r2SCAN with HSE06 band edges predicts that Co(Ge) in post-titanite CaGe₂O₅ (site 4e at 0 0 0.25) has a number of unpaired electrons in the +1 charge state of 2, a number of unpaired electrons in the 0 charge state of 1, a number of unpaired electrons in the -1 charge state of 0.00 and a number of unpaired electrons in the -2 charge state of 3.

r2SCAN meta-GGA predicts that amorphous Fe61B29Cu10 (remark: a learned potential made the glass) has a volumetric mass density of 7.30 g/cm^3.

r2SCAN meta-GGA predicts that calcium ruthenium oxide (CaRu₂O₆) (Pnma, #62) has a nearest-neighbour Ru–O distance of 1.90 Å and a nearest-neighbour Ca–O distance of 2.37 Å.

r2SCAN meta-GGA predicts that Sn6SiO8 (F-43m) has a calculated electronic band gap of 1.75 eV.

r2SCAN meta-GGA gives LaYPd₄Sn₂ intermetallic (P6̄m2, #187) a ħω_p of 4.68 eV, a r.m.s. Fermi speed of 5.88 ×10⁵ m/s, a ρ0 × λ of 14.1 ×10⁻¹⁶ Ω m², a ħω_p,min of 3.30 eV, a Drude plasma energy (maximum over directions) of 5.24 eV and a ρ0λ along the best axis of 11.8 ×10⁻¹⁶ Ω m².

r2SCAN meta-GGA gives Zn3FeCr8S16 (R3m) (at 600 K) a frequency ω at which the normalized cumulative κL reaches 50% of 67 cm^-1 and a frequency ω at which the normalized cumulative κL reaches 90% of 139 cm^-1.

r2SCAN meta-GGA gives C₂NaSe₂ (C2/m, #12) a volume per atom of 25.1 Å³ per atom.

r2SCAN meta-GGA gives LaCu₂InSn intermetallic (P4/nmm, #129) an imaginary part of the dielectric constant due to interband transitions at 0.5 eV of 55, an imaginary part of the dielectric constant due to interband transitions at 0.75 eV of 29, an imaginary part of the dielectric constant due to interband transitions at 1 eV of 21, an imaginary part of the dielectric constant due to interband transitions at 1.25 eV of 15, an imaginary part of the dielectric constant due to interband transitions at 1.5 eV of 13 and an imaginary part of the dielectric constant due to interband transitions at 2 eV of 15.

HSE06 hybrid DFT gives Cd₂MgS₃TeZn (Pm, #6) (remark: doubtful: it includes the strain energy of another functional's geometry) an enthalpy of mixing ΔH_mix from the Pm end members Cd₃ZnS₃Te and Mg₃ZnS₃Te of 6.359 meV/atom.

TM gives aluminium nitride (F4̄3m, #216) (-1% uniaxial strain along [110]) a volume per atom of 10.4 Å³ per atom. Measurements on unstrained AlN (P63mc) find a volume of 10.43 Å³/atom (diffraction).

PET-OMat-S (machine-learned potential) gives CdInPTe (R3m, #160) a formation enthalpy of -0.28 eV atom⁻¹.

r2SCAN+rVV10 predicts that a BAs(110)/SiO₂(001) [I4̄2d] stack has a work of separation of 0.744 J m⁻², a minimum interfacial distance of 1.44 Å and an interfacial dipole shift of 0.108 eV.

r2SCAN+rVV10 gives K2MnHfSe4 (P2/m) a net magnetization of 0.00 μ_B/atom.

r2SCAN meta-GGA predicts that yttrium iron palladium silicide (YFePdSi₂) (I4̄m2, #119) has a volume dependence of the magnetic moment, ∂ln m/∂ln V of 1.50 and a hydrostatic bulk modulus of 126 GPa.

PET-OMAD-S (machine-learned potential) gives Ta₈ZrNb₃ intermetallic (C2/m, #12) a polycrystalline shear wave velocity of 1.250 km/s and a θD from the mean sound velocity of 161.8 K.

r2SCAN meta-GGA gives sodium copper titanium sulfide (NaCuTiS₃) (Pnma, #62) a compression modulus of 47 GPa.

r2SCAN meta-GGA gives LiScTl₂ intermetallic (P4/mmm, #123) a real part of the relative permittivity at 633 nm of -7.7 and an imaginary permittivity ε″ at 633 nm of 26.

r2SCAN meta-GGA gives divanadium pentoxide (P1̄, #2) a C45 of -3.3 GPa, a C46 of 9.5 GPa and a C56 of 3.1 GPa.

PBEsol+SOC gives iridium silicide (Ir₂Si) (Pnma, #62) an electron-phonon interaction constant λel-ph of 0.43, a relative contribution of the three lowest phonon branches to λ of 13 %, a superconducting critical temperature Tc of 0.48 K, an anisotropic Tc of 0.51 K, a McMillan superconducting critical temperature of 0.53 K and a Tc (Allen-Dynes) of 0.54 K.

r2SCAN meta-GGA gives Mg₄RhIrIn₂ intermetallic (P6̄m2, #187) a real part of the relative permittivity at 633 nm of -1.8 and an imaginary permittivity ε″ at 633 nm of 15.

r2SCAN+SOC predicts that C₈H₅N₄NaO₄ (P1̄, #2) has a magnitude of the valence-band spin splitting of 0.00 meV, a coefficient α of the SOC-induced valence-band spin splitting of 0.00 eV Å, a conduction band spin-splitting energy of 0.00 meV and a k-linear conduction-band spin-splitting coefficient of 0.00 eV Å.

r2SCAN+U gives Nb₂NiO₁₀Te₂ (P1̄, #2) a nearest-neighbour Nb–O distance of 1.80 Å, a nearest-neighbour Te–O distance of 1.90 Å and a nearest-neighbour Ni–O distance of 2.05 Å.

r2SCAN meta-GGA predicts that a (112̄0) slab of indium bismuth telluride (InBiTe₂) (R3̄m, #166) (6.7 Å film) has an E_surf of 0.40 J m⁻².

r2SCAN+rVV10 gives cesium potassium copper phosphide (Cs₃KCu₂P₂) (Pm, #6) a ⟨V_Bader⟩(Cs) of 35.6 Å^3, a ⟨V_Bader⟩(K) of 22.8 Å^3, a ⟨V_Bader⟩(Cu) of 20.9 Å^3 and a ⟨V_Bader⟩(P) of 36.1 Å^3.

PET-OMat-S (machine-learned potential) predicts that Mn₂Co₃In intermetallic (Cmmm, #65) has a wavenumber of the lowest-lying optical phonon at the Brillouin zone centre (negative if imaginary) of 95.60 cm^-1.

r2SCAN+U gives calcium nickel tungsten oxide (Ca₂NiWO₆) (P2₁/c, #14) (at 600 K) a lattice component of thermal conductivity (κl) of 2.8 W/mK, an isotopically pure κph of 2.8 W/mK, a κph with boundary scattering for 100 nm grains of 2.4 W/mK, a thermal diffusivity of the lattice of 0.82 mm²/s, a CV/V of 3.36 MJ/(m³ K) and an anharmonic linewidth/frequency (heat-capacity-weighted, %) of 4.8.

r2SCAN meta-GGA gives Ti₂Nb₃Cu₂ intermetallic (C2/m, #12) a C44 of 37.9 GPa, a C55 of 49.9 GPa, a C66 of 40.3 GPa, a C15 of 7.3 GPa, a C25 of -3.6 GPa and a C35 of -0.7 GPa.

DFT (PBEsol) predicts that Rh₃Au intermetallic (Pm3̄m, #221) has a formation enthalpy of 0.19 eV atom⁻¹.

r2SCAN+rVV10 with HSE06 band edges gives In(Sn) in alpha-tin(II) oxide (in the growth that favours it most) an energy of formation for net charge 0 with the electron chemical potential at the VBM of 0.54 eV and an energy of formation for net charge -1 with the electron chemical potential at the VBM of 0.65 eV.

r2SCAN meta-GGA predicts that Cd₂H₂O₆S (C2/c, #15) has an rms vibrational amplitude of cadmium along a single axis at T = 298 K of 0.104 Å, an rms vibrational amplitude of hydrogen along a single axis at T = 298 K of 0.170 Å, an rms vibrational amplitude of sulfur along a single axis at T = 298 K of 0.098 Å and an rms vibrational amplitude of oxygen along a single axis at T = 298 K of 0.125 Å.

r2SCAN meta-GGA gives lithium titanium niobium oxide (LiTiNbO₅) (Cmc2₁, #36) an ε_inf of 4.66, a minimum optical vibrational frequency of 77 cm^-1, an ω_max(Γ) with LO–TO splitting of 903 cm^-1, a maximum refractive index n over all polarization directions of 2.22 and a largest principal component of the Born dynamical charge on niobium of 7.24 e.

r2SCAN+rVV10 gives an YMg(110)/ScPdSb(100) stack, coincidence cell 3 (remark: this method failed a lab check: work of separation) a work of separation of 1.92 J m⁻².